compound; space group; system; method; volume [Å³/atom]; lab value
Nd2NpS6Tl3; C2/m, #12; -; r2SCAN+rVV10; 27.4; -
wurtzite-derived N3PZn2; -; uniaxial [100] strain of +2%; r2SCAN; 10.5; -
Ge0.75Ir0.25O2; P42/mnm, #136; configurationally random alloy; r2SCAN; 9.7; -
Al2Cu; C2/c, #15; -; OFR2; 14.1; Al2Cu (I4/mcm): volume = 14.96 Å³/atom (diffraction)
CdIn30S8Se40Tc; P1, #1; -; r2SCAN+rVV10; 25.0; -
Mg3La3NiPd2; P-62m; -; r2SCAN; 23.5; -
GaS; R-3m; -0.5% uniaxial strain along [0001]; rev-vdW-DF2; 21.8; unstrained GaS (P63/mmc): volume = 21.57 Å³/atom (diffraction)
CCe4S3; P2/c, #13; -; r2SCAN; 23.3; -
elpasolite Cs2CuF6K; -; -; HSE06; 18.4; -
I3In2Na; Immm, #71; -; GAM; 44.9; -
CuRbSTe2Zr; Cmcm, #63; -; r2SCAN+rVV10; 26.9; -
Ag2KS3Sb; P-1, #2; -; vdW-DF3-opt2; 24.2; volume = 24.70 Å³/atom (293 K, diffraction)
Cu5SSi2; Cmcm, #63; -; r2SCAN; 14.2; -
AgAlSe4Si; I-4, #82; -; AM05; 24.3; -
Zr2Al5Si; C2/m; -; r2SCAN; 17.0; -
AlBiSe; Pnma, #62; -; PET-OMat-S (machine-learned potential); 30.0; -
Ir2Cu; P-3m1; -; r2SCAN; 13.5; -
Tm2GeAt2; P-3m1; -; r2SCAN+rVV10; 32.6; -
FeS6F2; P-1; -; r2SCAN+rVV10; 18.5; -
O2Ra2Rb2S; C2/m, #12; -; r2SCAN; 32.4; -
Cs5AgO2Te; P4/mmm; -; r2SCAN; 39.2; -
potassium lutetium sulfide (KLuS2); P63/mmc, #194; -; r2SCAN+rVV10; 24.3; KLuS2 (R-3m): volume = 24.61 Å³/atom (301 K, diffraction)
MgHfO3; R3c; -; r2SCAN; 11.2; -
Sc8Fe2In; Imm2; -; r2SCAN; 21.2; -
GaIn3Sb4; I-42m, #121; -; PBEsol; 33.0; -
CaCd7Se4Te12Zn8; P1, #1; non-spin-polarized; HSEsol; 29.7; -
SrMgAg2Ga2; P-3m1; -; PET-OMat-S (machine-learned potential); 22.5; -
BaIrSi; P4/nmm, #129; -; r2SCAN+rVV10; 27.6; -
CrNbO7Y; P-1, #2; -; r2SCAN+rVV10; 14.1; -
AlPt4Ti; Cmmm, #65; +3% (001) biaxial strain; PBEsol; 15.0; -
K2La4Al3Nb2WO18; P-3; -; HSE06; 11.8; -
CHfMgNb; P2/m, #10; superlattice with 1/1 periodicity; PBEsol; 16.6; -